- ScVNi2Sb2 (space group R3m): r2SCAN meta-GGA volume per atom 18 Å³/atom
- Al3PAsSb (space group Imm2): PET-OMAD-S (machine-learned potential) (remark: doubtful) lattice thermal conductivity (κxx + κyy + κzz)/3 at room temperature 27.31 W/mK, average lattice thermal conductivity of the isotopically pure crystal at room temperature 27.60 W/mK
- BaF2 (space group Pnma), on the lattice of PbF2: GGA-PBE (remark: doubtful) harmonic mean of the directional hole effective masses 2.086 m0
- Cs4I3Cl (space group P4/mmm): r²SCAN+rVV10 mass per unit volume 4.48 g cm⁻³, cohesive energy of the solid 3.01 eV/atom
- As-doped Al30Ga6N36: VASP (PBE) trap energy ET − EV 0.6050 eV, energy barrier for hole capture 0.0675 eV, temperature of the DLTS peak 306 K, radiative capture coefficient Cn 6.15 10⁻¹³ cm³/s
- Ag2PrSi2 (space group I4/mmm): GGA-PBE length of lattice vector a 4.250 angstrom, unit-cell parameter c 10.77 angstrom, mass per unit volume 7.049 g cm⁻³, ⟨dNN⟩ 2.622 angstrom, shortest nearest-neighbor distance 2.327 angstrom; vs lab value: a = 4.235, c = 10.68 Å (diffraction)
- Mn2CsNS (space group I4mm): r²SCAN+rVV10 E_f -0.8 eV/atom
- OsCrBa2O6 (space group P-3m1): r²SCAN+U mass per unit volume 7.07 g cm⁻³
- TiSnO4 (space group F-43m): r2SCAN meta-GGA theoretical Eg^dir 4.652 eV
- Al2BeC2 (space group P-3m1): PET-OMat-S (machine-learned potential) volume per atom 10 Å³/atom
- AlNaO2 (space group I-42d): r2SCAN meta-GGA mass per unit volume 2.81 g cm⁻³, cohesive energy of the solid 5.39 eV/atom; vs lab value: AlNaO2 (β, Pna21): density = 2.74 g/cm³
- beta-Sn (space group I41/amd), +2% biaxial strain in the (001) plane, other dimensions held: r2SCAN meta-GGA theoretical bandgap 0.0 eV; vs lab value: unstrained Sn (I41/amd): band gap = 0 eV (a metal, no gap)
- Na5Ir3O12 (space group R-3): r2SCAN meta-GGA volume per atom 12 Å³/atom
- C2N4SeS (space group Pc): r²SCAN+D4 volume per atom 17 Å³/atom
- BiPdAc (space group P63/mmc): r2SCAN meta-GGA mass per unit volume 10.43 g cm⁻³, formation energy with respect to competing phases 6 meV/atom, cohesive energy of the solid 4.33 eV/atom, DOS at the Fermi level 0.08 per eV per atom
- ZnSi(OH)6 (space group R3): r²SCAN+rVV10 net magnetization 0.0 μB/atom
- NbGe3 (space group I4/mmm): WC density of states within about 0.2 eV of the Fermi energy 0.758 states/eV per atom, average electron speed at the Fermi level 4.858 10⁵ m/s
- Ga2IrZr (space group Cmcm): r2SCAN meta-GGA mass per unit volume 10.58 g cm⁻³, cohesive energy of the solid 5.39 eV/atom, DOS at the Fermi level 0.38 per eV per atom
- FeF4 (space group C2/c): r²SCAN+U saturation magnetisation μ_0M_s 0.00 T, FM stabilisation energy against the most favourable competing order -18.2 meV per magnetic atom
- thortveitite-type Mg2As2O7: r²SCAN+rVV10 mass per unit volume 4.00 g cm⁻³, formation energy with respect to competing phases 8 meV/atom, cohesive energy of the solid 4.79 eV/atom; vs lab value: density = 4.004 g/cm³ (thortveitite type, X-ray density)
- CuBr3 (space group P-1): rev-vdW-DF2 volume per atom 26 Å³/atom
- CaRb2Cl4 (space group I4/mmm): r²SCAN+rVV10 volume per atom 33 Å³/atom
- RbNaMg2F6 (space group Amm2): r2SCAN meta-GGA theoretical minimum direct band gap 7.97 eV
- ε-TiH2, sheared by +3.38% between the [001] and [110] axes: r2SCAN meta-GGA (remark: without LO-TO splitting) top zone-centre optical mode 1411 cm⁻¹
- AlGeO3 (space group P-31m): an independent-particle absorption spectrum (r²SCAN+rVV10, shifted to G0W0's gap) theoretical optical absorption edge minus bandgap 0.02 eV
- CaC2-type LuC2: GGA-PBE mass per unit volume 8.58 g cm⁻³, formation energy with respect to competing phases 120 meV/atom, cohesive energy of the solid 6.78 eV/atom, DOS at the Fermi level 0.24 per eV per atom; vs lab value: density = 8.728 g/cm³ (X-ray)
- MnNi4O8 (space group C2/m): r2SCAN meta-GGA mass per unit volume 5.36 g cm⁻³, cohesive energy of the solid 4.61 eV/atom, DOS at the Fermi level 0.02 per eV per atom
- BiPd3 (space group Pmmn): r2SCAN meta-GGA mass per unit volume 12.69 g cm⁻³, formation energy with respect to competing phases -3 meV/atom, cohesive energy of the solid 3.88 eV/atom, DOS at the Fermi level 0.49 per eV per atom
- beta-V2H (space group C2/m): GGA-PBE theoretical bandgap 0.0 eV; vs lab value: VH0.5 (alloy): band gap = 0 eV (a metal, no gap)
- ZrMgS2 (space group P63/mmc): r2SCAN meta-GGA mass per unit volume 4.25 g cm⁻³, formation energy with respect to competing phases 107 meV/atom, cohesive energy of the solid 4.99 eV/atom
- CoF4 (space group R-3): r²SCAN+U theoretical minimum direct band gap 1.15 eV
- BeCo2Fe (space group Fm-3m), double counting: fixed, kelvin: 600: PBEsol+DMFT at 600 K with a fixed double counting magnetic-ion character at the poorer band edge in DMFT, set to 0 if gapless or if a wide band determines the gap 0.0 %